Simulation summary

Q: What does PBEsol+DMFT give for TiFe2Ga (space group Fm-3m)?
A: The electronic specific heat coefficient Cel/T is 22.828 mJ/(mol K²).

Q: What does r²SCAN give for Bi2IrO6 (space group Pc)?
A: The phonon contribution to the entropy (T = 50 K) is 24.3 J/(mol K), the phonon contribution to the entropy (T = 100 K) is 68.4 J/(mol K), the phonon contribution to the entropy (T = 200 K) is 151.2 J/(mol K), the phonon contribution to the entropy (T = 298 K) is 218.7 J/(mol K), the phonon contribution to the entropy (T = 600 K) is 357.3 J/(mol K) and the phonon contribution to the entropy (T = 1000 K) is 468.0 J/(mol K).

Q: What does r²SCAN+rVV10 give for AgMnTe2 (space group P21/m)?
A: The E_hull is 49 meV per atom, the atomisation energy per atom is 3.19 eV atom⁻¹, the total DOS at the Fermi energy is 0.39 per eV per atom, the Sommerfeld constant without mass enhancement is 3.72 mJ/(mol K²), the theoretical density is 6.67 g cm⁻³ and the E_form (SOC) is -0.274 eV atom⁻¹.

Q: What does PBEsol+DMFT give for Ca2CuF8 (space group C2/m)?
A: The electronic specific heat coefficient Cel/T is 43.75 mJ/(mol K²).

Q: What does r²SCAN give for Ti8Al (space group I4/mmm)?
A: The E_hull is 54 meV per atom, the atomisation energy per atom is 4.64 eV atom⁻¹, the total DOS at the Fermi energy is 1.03 per eV per atom, the Sommerfeld constant without mass enhancement is 21.87 mJ/(mol K²) and the theoretical density is 4.42 g cm⁻³.

Q: What does r²SCAN give for BaRhCu2 (space group R-3m)?
A: The E_hull is 7 meV per atom, the atomisation energy per atom is 3.93 eV atom⁻¹, the total DOS at the Fermi energy is 0.48 per eV per atom, the Sommerfeld constant without mass enhancement is 4.56 mJ/(mol K²) and the theoretical density is 7.06 g cm⁻³.

Q: What does r²SCAN give for La2AuIn3 (space group Pmm2)?
A: The E_hull is 25 meV per atom, the atomisation energy per atom is 3.82 eV atom⁻¹, the total DOS at the Fermi energy is 0.63 per eV per atom, the Sommerfeld constant without mass enhancement is 8.94 mJ/(mol K²), the theoretical density is 8.30 g cm⁻³ and the E_form (SOC) is -0.754 eV atom⁻¹.

Task: estimate the r²SCAN result for La2AuGa (space group P4/mmm).
Answer: E_hull 66 meV per atom, atomisation energy per atom 4.26 eV atom⁻¹, total DOS at the Fermi energy 0.79 per eV per atom, Sommerfeld constant without mass enhancement 7.40 mJ/(mol K²), theoretical density 8.42 g cm⁻³ and E_form (SOC) -0.734 eV atom⁻¹

Q: What does r²SCAN give for Ca2LaGaO (space group P4/mmm)?
A: The E_hull is 57 meV per atom, the atomisation energy per atom is 4.30 eV atom⁻¹, the total DOS at the Fermi energy is 0.16 per eV per atom, the Sommerfeld constant without mass enhancement is 1.85 mJ/(mol K²) and the theoretical density is 4.41 g cm⁻³.

Q: What does r²SCAN give for D022 NbPd3?
A: The molar heat capacity at constant volume at 50 K is 29.2 J/(mol K), the molar heat capacity at constant volume at 100 K is 68.4 J/(mol K), the molar heat capacity at constant volume at 200 K is 90.4 J/(mol K), the molar heat capacity at constant volume at 298 K is 95.2 J/(mol K), the molar heat capacity at constant volume at 600 K is 98.8 J/(mol K) and the molar heat capacity at constant volume at 1000 K is 99.2 J/(mol K).

Q: What does PBEsol+DMFT give for CoPtPdNi (space group I-4m2)?
A: The electronic specific heat coefficient Cel/T is 119.72 mJ/(mol K²).

Q: What does r²SCAN, quasi-harmonic to first order, at constant pressure, with the electrons' part, if any give for CuBe3AlO5 (space group P3m1)?
A: The CP (r²SCAN, T = 300 K) is 150 J/(mol K).

Task: estimate the r²SCAN result for Y5ScAl6 (space group Immm).
Answer: E_hull 49 meV per atom, atomisation energy per atom 4.28 eV atom⁻¹, total DOS at the Fermi energy 0.34 per eV per atom, Sommerfeld constant without mass enhancement 9.6 mJ/(mol K²) and theoretical density 3.98 g cm⁻³

Q: What does PET-OMAD-S (machine-learned potential) give for CaPtO3 (space group Cmcm)?
A: The lowest zone-centre optic mode frequency (negative when imaginary) is 99.68 cm^-1, the mean linear thermal expansivity at 300 K is 7.956 10⁻⁶/K, the thermodynamic Grüneisen parameter γth at 300 K is 1.332, the Cp(300 K) is 96.40 J/(mol K) and the S(298.15 K) is 92.35 J/(mol K).
When it is measured, the Grüneisen parameter is 1.16 (291 K, expansion and compression by neutron powder diffraction).

Q: What does PBEsol+DMFT give for GdTi2Ir2 (space group I4/mmm)?
A: The electronic specific heat coefficient Cel/T is 12.645 mJ/(mol K²).

Q: What does r²SCAN+rVV10, harmonic give for P2H (space group C2/m)?
A: The upper edge divided by lower edge of the lowest-frequency gap in the r2SCAN phonon spectrum (set to 1 without a gap) is 1.49, the phonon zero-point energy computed with the r2SCAN functional is 110.1 meV per atom and the r2SCAN vibrational entropy at 298 K is 55.8 J/(mol K).

Q: What does r²SCAN+rVV10 give for C6H6ClNO2 (space group P2_1/m)?
A: The molar heat capacity at constant volume at 50 K is 46 J/(mol K), the molar heat capacity at constant volume at 100 K is 78 J/(mol K), the molar heat capacity at constant volume at 200 K is 118 J/(mol K), the molar heat capacity at constant volume at 298 K is 157 J/(mol K), the molar heat capacity at constant volume at 600 K is 251 J/(mol K) and the molar heat capacity at constant volume at 1000 K is 315 J/(mol K).

Q: What does PET-MAD, harmonic, on a structure that the potential relaxed and DFT didn't give for SrAu5Al2As (space group Pmmn)?
A: The ω_upper/ω_lower of the lowest phonon gap (MLIP, 1 if none) is 1.09, the MLIP zero-point energy E_ZPE is 21.9 meV per atom and the S_vib (298 K, MLIP) is 407.7 J/(mol K).

Task: estimate the r²SCAN+rVV10 result for hexagonal Sb2Te.
Answer: mean atomic volume Vat (T = 300 K) 32.23 Å3/atom, density ρ at T = 300 K 6.37 g cm⁻³, static bulk modulus 32 GPa, bulk modulus B at 0 K 31 GPa, bulk modulus B at 300 K 27 GPa and Cp at 300 K 74.7 J/(mol K)

Task: estimate the PBEsol+DMFT result for LaTiN2 (space group P4/mmm).
Answer: electronic specific heat coefficient Cel/T 3.328 mJ/(mol K²)

Q: What does r²SCAN, harmonic give for NbNi2Ir (space group Cmcm)?
A: The upper edge divided by lower edge of the lowest-frequency gap in the r2SCAN phonon spectrum (set to 1 without a gap) is 1, the phonon zero-point energy computed with the r2SCAN functional is 33.6 meV per atom and the r2SCAN vibrational entropy at 298 K is 121.6 J/(mol K).

Q: What does r²SCAN give for YNiRu2Ga4 (space group R-3m)?
A: The E_hull is 92 meV per atom, the atomisation energy per atom is 4.55 eV atom⁻¹, the total DOS at the Fermi energy is 0.54 per eV per atom, the Sommerfeld constant without mass enhancement is 10.24 mJ/(mol K²) and the theoretical density is 8.23 g cm⁻³.

Task: estimate the r²SCAN result for LaCe2Pd2Cu2Si4 (space group Immm).
Answer: E_hull 11 meV per atom, atomisation energy per atom 5.03 eV atom⁻¹, total DOS at the Fermi energy 0.78 per eV per atom, Sommerfeld constant without mass enhancement 20.2 mJ/(mol K²) and theoretical density 6.76 g cm⁻³

Q: What does r²SCAN+rVV10 give for Ag2AuI4 (space group P-42m)?
A: The E_hull is 86 meV per atom, the atomisation energy per atom is 2.38 eV atom⁻¹, the total DOS at the Fermi energy is 0.85 per eV per atom, the Sommerfeld constant without mass enhancement is 14.07 mJ/(mol K²), the theoretical density is 6.35 g cm⁻³ and the E_form (SOC) is -0.091 eV atom⁻¹.